Computed values

Compound  Space group  Case  Theory  Remark  Magnetic moment per atom [μB per atom]  lab value
Mg2CdO3  Immm  -  r2SCAN0  -  0.00  -
Ir2NiPt2  R-3m  -  optB88-vdW  -  0.09  -
Ni7Zn intermetallic  Fm-3m, no. 225  -  HSE  -  0.56  -
rubidium vanadium manganese fluoride (Rb2VMnF6)  Fm-3m, no. 225  -  r²SCAN  -  0.20  -
Ti5Co4Al intermetallic  P4/mmm, no. 123  -2% biaxial strain in the (110) plane  PBEsol+SOC  doubtful  0.22  -
potassium scandium chromium selenide (K3Sc2CrSe6)  C2/m, no. 12  -  r2SCAN+rVV10  -  0.25  -
radium gadolinium iridium oxide (Ra4GdIr3O12)  R-3m, no. 166  -  r²SCAN  -  0.00  -
Mo2CoSn intermetallic  Pmmm, no. 47  -  r²SCAN  the magnetic order is undecided  0.00  -
PdNi3  P4/mmm  (110) surface, 3.6 Å film  GGA-PBEsol  -  0.62  -
Ti3Pd4In2  P-3m1  (10-10) surface, 3.8 Å film  GGA-PBEsol  -  0.26  -
Ba(IO3)2·H2O  P-1, no. 2  -  r²SCAN  -  0.00  -
iron selenide (Fe3Se4)  P6_3/m, no. 176  on the lattice of Ti3Se4  GGA-PBEsol  -  0.76  unstrained Fe3Se4 (C2/m): saturation moment per atom 0.1286 μB (powder, experimental value quoted from Lambert-Andron 1969)
CaCuTeO5  C2/c, no. 15  -  r2SCAN+U  -  0.00  -
delafossite CuTaN2  R-3m  -  r²SCAN  -  0.00  -
lithium nickel silicide (LiNi2Si4)  R-3m, no. 166  -  r²SCAN  -  0.00  -
thorium antimonide (ThSb)  Fm-3m, no. 225  -  r2SCAN+rVV10  -  0.00  -
Li6Ca3Sn5  Immm  -  r²SCAN  -  0.00  -
K8As2Te  Immm, no. 71  -  r2SCAN+rVV10  -  0.00  -
Fe2B  I4/mcm  -  r2SCAN+rVV10  -  1.53  saturation moment per atom 1.27 μB (0 K, absolute saturation)
Zr2ZnN  P63/mmc  -  r²SCAN  -  0.00  -
Co5Ni7 intermetallic  C2/m, no. 12  -  TM  -  1.09  -
C16H28MnN10O10  P-1, no. 2  -  r2SCAN+rVV10  -  0.08  -
La6MgZn5 intermetallic  Immm, no. 71  -  r²SCAN  -  0.00  -
MoNi3Cu4 intermetallic  P-4m2, no. 115  -  r²SCAN  -  0.24  -